DFT results

crystal & symmetry & case & theory & remark & result & experiment \\
\hline
InCrO2 & R-3m & - & SevenNet-l3i5 (machine-learned potential) & - & lowest optical phonon at the zone centre (negative if imaginary) 51.91 cm⁻¹ & - \\
BaGeF4 & P4/mmm & - & DFT-PBEsol & - & lowest optical phonon at the zone centre (negative if imaginary) -194.2 cm⁻¹; mean electronic relative permittivity 3.109; long-wavelength refractive index (mean over directions) 1.763; birefringence (extraordinary less ordinary index) -0.036 & - \\
Ga3AlN3P & P3m1 & - & DFT-PBEsol & - & lowest optical phonon at the zone centre (negative if imaginary) 69.22 cm⁻¹ & - \\
hexagonal BN & - & under uniaxial strain of +1% in the [11-20] direction & rev-vdW-DF2 & - & lowest optical phonon at the zone centre (negative if imaginary) 48.81 cm⁻¹; lattice thermal conductivity across the c axis at 300 K 403.4 W/(m K) & unstrained BN (P63/mmc): thermal conductivity 420 W/(m K) (in the basal plane, 295 K, time-domain thermoreflectance) \\
Heusler TiCu2Al & - & +1.6% biaxial strain parallel to (001) & DFT-r2SCAN & - & lowest optical phonon at the zone centre (negative if imaginary) 139.9 cm⁻¹ & - \\
Sc6Cr2InS3 & C2/m & - & DFT-r2SCAN & not the ground state & lowest optical phonon at the zone centre (negative if imaginary) 43.61 cm⁻¹ & - \\
Sc3Zr & Pm-3m & - & DFT-PBEsol & - & lowest optical phonon at the zone centre (negative if imaginary) 136.1 cm⁻¹; electron-phonon coupling constant λ 0.665; electrons' mean free path at 300 K 1.889 nm & - \\
GdVO4 & P4/nbm & under uniaxial strain of -2% in the [110] direction & DFT-r2SCAN & - & lowest optical phonon at the zone centre (negative if imaginary) 105.4 cm⁻¹ & - \\
EuMnSbF & Pmmn & P = 4.5 GPa & DFT-r2SCAN & - & lowest optical phonon at the zone centre (negative if imaginary) 74.78 cm⁻¹ & - \\
Cu2MnSiSe4 & I-42m & ε_biax = +1.6% in the (001) plane, all other strains zero & SevenNet-0 (machine-learned potential) & - & lowest optical phonon at the zone centre (negative if imaginary) 53.91 cm⁻¹ & - \\
RbMgCl3 & Pm-3m & -1% biaxial strain parallel to (110) & DFT-PBEsol & - & lowest optical phonon at the zone centre (negative if imaginary) 66.10 cm⁻¹; mean electronic relative permittivity 2.929; long-wavelength refractive index (mean over directions) 1.712 & - \\
TaVMoRu & F-43m & - & PET-OMat-S (machine-learned potential) & - & lowest optical phonon at the zone centre (negative if imaginary) 181.4 cm⁻¹ & - \\
NaO2Cl & C2/c & +1% uniaxial deformation along [001], cell otherwise fixed & r²SCAN+D3(BJ) & - & lowest optical phonon at the zone centre (negative if imaginary) 80.89 cm⁻¹; mean electronic relative permittivity 2.586; long-wavelength refractive index (mean over directions) 1.608 & - \\
NaGeAs & P3m1 & - & PBEsol+D3 & - & lowest optical phonon at the zone centre (negative if imaginary) 99.23 cm⁻¹ & - \\
hexagonal VSi2 & - & - & HSE12s & - & lowest optical phonon at the zone centre (negative if imaginary) 165.9 cm⁻¹ & - \\
ordered CdS0.5Se0.25Te0.25 & R3m & under uniaxial strain of -0.75% in the [1-100] direction & DFT-PBEsol & - & lowest optical phonon at the zone centre (negative if imaginary) 23.66 cm⁻¹ & - \\